Simulation summary

Formula & Symmetry & System & Functional & Result & lab value \\
\hline
rock-salt LaSb & Fm-3m & - & r2SCAN+rVV10 & shear modulus 33.7 GPa; Young's modulus 84.6 GPa; Poisson ratio 0.25; density 6.21 g/cm³; hydrostatic bulk modulus 57.4 GPa; universal anisotropy index 1.4 & bulk modulus = 71.5 GPa (powder, high-pressure X-ray diffraction) \\
Fr2PdP & Amm2 & - & r2SCAN+rVV10 & states at Fermi level with spin-orbit coupling 0.38 per eV per atom & - \\
Ru(0001) on a Ta$_{2}$C(0001) substrate & - & - & r2SCAN+rVV10 & work of separation 6.19 J/m²; work of adhesion (at most twice the metal's surface energy) 6.19 J/m²; contact angle 25 degrees; spacing 2.26 Å & - \\
PuNpRb$_{2}$Br$_{8}$ & P-1 & - & r2SCAN+rVV10 & hole mass (at 14° from [011]) 38 m_e & - \\
TaZrAs & Pnma & - & r²SCAN & elastic constant (C11) 283 GPa; elastic constant (C12) 148 GPa; elastic constant (C13) 90.4 GPa; elastic constant (C22) 251 GPa; elastic constant (C23) 119 GPa; elastic constant (C33) 318 GPa & - \\
GeSiTe2Se2 & C2 & - & HSE & calculated band gap 1.4 eV & - \\
CrMgYS$_{4}$ & Imma & 600 K & r²SCAN & lattice thermal conductivity 4.1 W/(m K); isotopically pure lattice thermal conductivity 4.1 W/(m K); lattice thermal conductivity in 100 nm grains 2.6 W/(m K); lattice thermal diffusivity 2.2 mm²/s; isochoric heat capacity 1.86 MJ/(m³ K); heat capacity weighted anharmonic linewidth percent of frequency 2.4 & - \\
Pb2US4Br & C2/m & - & r2SCAN+rVV10 & mean electron mass 10.00 m_e & - \\